Simulation summary

Task: estimate the r²SCAN+rVV10 result for TlPb2AcBr8 in P2/m, No. 10.
Answer: energy above the hull (EAH) 107 meV per atom, E_coh per atom 3.41 eV/atom, D_calc 5.37 g/cm^3 and SOC-corrected formation energy -1.328 eV/atom

Task: estimate the DFT (r2SCAN) result for AgInSnSe4 in I-4.
Answer: electronic contribution to the dielectric constant from r2SCAN 7.87

Q: What does HSE06 + SOC give for holes in NaBaBO3 in C2/m (remark: The holes are so heavy that they may hop rather than move in bands, which the calculation assumes)?
A: The Seebeck coefficient at 300 K and a carrier concentration of 1e+18 cm⁻³ is 717 uV/K, the Seebeck coefficient at 300 K and a carrier concentration of 1e+19 cm⁻³ is 519 uV/K, the Seebeck coefficient at 300 K and a carrier concentration of 1e+20 cm⁻³ is 323 uV/K and the Seebeck coefficient at 300 K and a carrier concentration of 1e+21 cm⁻³ is 144 uV/K.

Task: estimate the hybrid DFT (HSE06) result for the (100) surface of La(CN2)F in Cmcm (ending in La(CN2)F over La(CN2)F, from the bulk band edges).
Answer: surface ionization potential (IP) 5.43 eV

Task: estimate the DFT (r2SCAN) result for Sr3Al2MoO9 in P-3m1.
Answer: high-frequency dielectric constant ε∞ 4.59, ionic dielectric constant 20.8, optical refractive index 2.14, birefringence magnitude 0.002, reflectance R (hν < Eg) 0.132 and electronic polarizability volume 22.1 Å³ per formula unit

Task: estimate the r²SCAN+rVV10 result for Ag2Ga2TeSe3 in C2.
Answer: specific isochoric heat capacity cv at T = 298 K 0.265 J/(g K)

Q: What does hybrid DFT (HSE06) give for Ho2CuS in Cmcm?
A: The mean free path above which phonons carry half of the heat at 300 K (Boltzmann transport, HSE06) is 25.9 nm and the Γ_4ph/Γ_total of heat-carrying modes (300 K, BTE, HSE06) is 17.2 %.

Task: estimate the r²SCAN+rVV10 result for rock salt PbSe.
Answer: energy spacing of the two uppermost valence bands 1.49 eV

Task: estimate the r²SCAN+rVV10 result for K2AgCdBr5 in Cmc21, No. 36.
Answer: ΔHf -1.31 eV/atom

Q: What does DFT (r2SCAN) give for Ta5RuPt4 in P4/mmm?
A: The Ta 5d partial density of states at the Fermi level per eV per Ta atom is 0.83, the Ru 4d partial density of states at the Fermi level per eV per Ru atom is 0.81 and the Pt 5d partial density of states at the Fermi level per eV per Pt atom is 0.25.

Task: estimate the DFT (r2SCAN) result for La2Rh3IrSb4 in P-4m2, No. 115.
Answer: elastic shear modulus 38.2 GPa, Young's modulus (Y) 104 GPa, Poisson's ratio (μ) 0.36, D_calc 9.65 g/cm^3, bulk modulus (K) 124 GPa and universal anisotropy factor AU 0.28

Q: What does DFT (r2SCAN) give for Nb4SnGeB2 in P-6m2, No. 187?
A: The avg. Im ε_inter for λ from 800 to 2500 nm is 31.

Task: estimate the hybrid DFT (HSE06) result for BaSrWAlO6 in F-43m, No. 216.
Answer: computed energy band gap 0.00 eV

Q: What does r²SCAN+U give for Y4MgCr3O12 in P-1, No. 2?
A: The total magnetic moment per atom is 0.10 μB per atom.

Task: estimate the DFT (r2SCAN) result for La8Ag2Au in C2/m.
Answer: dNN(La–Ag) 3.01 Å and dNN(La–Au) 3.20 Å

Task: estimate the DFT (r2SCAN) result for Nb3Au in Pm-3n, No. 223.
Answer: DOS near EF (about ±0.4 eV) 1.138 states/eV per atom, Hill shear modulus 66.10 GPa, Hill Young's modulus EH 178.1 GPa, elastic stiffness coefficient c11 355.4 GPa, elastic stiffness coefficient c12 113.7 GPa and elastic stiffness coefficient c44 43.07 GPa

Q: What does G0W0@r²SCAN, with spin-orbit coupling where it matters, at 300 K give for La2ZnTi3O10 in I-4m2?
A: The m*_DOS (electrons, G0W0) is 1.12 m_e.

Q: What does DFT (r2SCAN) give for Y3PtZn3 in Imm2, No. 44?
A: The (ρλ)_max (worst transport axis) is 45.5 ×10⁻¹⁶ Ω m² and the transport spin polarization Pt is 0.0 %.

Task: estimate the DFT-PBEsol result for KScIn2Br6 in R3, No. 146 (under an applied pressure of 1.5 GPa).
Answer: relative volume change -12.11 %

Q: What does r²SCAN with HSE06's shift give for amorphous Y33Ti28Si20Ta19 oxide (remark: a learned potential made the glass)?
A: The computed Tauc gap energy ET is 4.502 eV and the refractive index at 633 nm is 1.998.

Task: estimate the hybrid DFT (HSE06) result for C16H11N3O2 in P-1, No. 2.
Answer: computed direct band gap 2.10 eV and computed energy gap including spin-orbit interaction 2.04 eV

Q: What does DFT (r2SCAN) give for Sr3La4O9 in Cc (remark: signs depend on the cell's orientation)?
A: The electronic contribution to the Pockels coefficient r11 is 0.44 pm/V, the electronic contribution to the Pockels coefficient r13 is 0.03 pm/V, the electronic contribution to the Pockels coefficient r33 is 0.17 pm/V, the electronic contribution to the Pockels coefficient r31 is -0.05 pm/V, the electronic contribution to the Pockels coefficient r62 is -0.07 pm/V and the electronic contribution to the Pockels coefficient r21 is -0.07 pm/V.

Task: estimate the r²SCAN+rVV10 result for Rb2LiAs in Cmcm, No. 63.
Answer: electron mass parallel to the a-axis 0.19 m_e, electron effective mass along c 0.20 m_e and b-axis electron effective mass 0.22 m_e

Task: estimate the DFT (r2SCAN) result for Hf4Ir3Zn in I4/mmm.
Answer: colour parameter L* 73, CIE 1976 a* coordinate 7, yellowness (b*) 6 and CIELAB chroma 10

Q: What does r²SCAN+rVV10 with HSE06 band edges give for cubic TmN(100) on top of tetragonal PtS(101) (remark: 4f levels left out)?
A: The valence band offset (TmN relative to PtS) is 0.29 eV and the conduction band offset (TmN relative to PtS) is -0.34 eV.

Task: estimate the DFT (r2SCAN) result for double perovskite NaSm2IrO6.
Answer: θCW without 4f moments 4.0 K

Q: What does r²SCAN+U give for Mn7Si2O18 in P42/mnm, No. 136?
A: The D_calc is 5.03 g/cm^3 and the energy relative to competing phases is 39 meV per atom.

Measurements on LiZnP (F-43m) find a = 5.756 Å (powder).
Q: What does PBE+D3 give for Nowotny–Juza LiZnP?
A: The a is 5.640 Å.

Q: What does r²SCAN+rVV10 give for a Pd(111)/baddeleyite-type ZrO2(001) stack (remark: this method failed a lab check: a work of adhesion's change between two substrates)?
A: The work of separation W_sep is 1.46 J m-2, the work of adhesion (lesser of the work of separation and twice the metal surface energy) is 1.46 J m-2 and the equilibrium contact angle is 103 °.

Task: estimate the DFT (r2SCAN) result for RuPdP in F-43m, No. 216.
Answer: highest phonon energy ħω_max 50 meV

Task: estimate the MACE-MPA-0 (machine-learned potential) result for Sr2AlNbO6 in P4/mmm, No. 123.
Answer: volume per atom 12.5 Å^3/atom

Task: estimate the r²SCAN+rVV10 result for C15H10BrFO in P-1, No. 2.
Answer: mean Bader charge on carbon atoms 0.07 e, mean Bader charge on hydrogen atoms 0.09 e, mean Bader charge on oxygen atoms -1.19 e, mean Bader charge on bromine atoms -0.10 e and mean Bader charge on fluorine atoms -0.69 e